First-principles data

1. UO3 [Pm-3m]: DFT-HSE06 calculated Eg^dir 3.60 eV; vs observed: UO3 (P21): band gap 2.17 eV (experimental value quoted from Idriss)
2. RbFeTe2 [C2/m]: r2SCAN+rVV10 heat of formation -0.62 eV per atom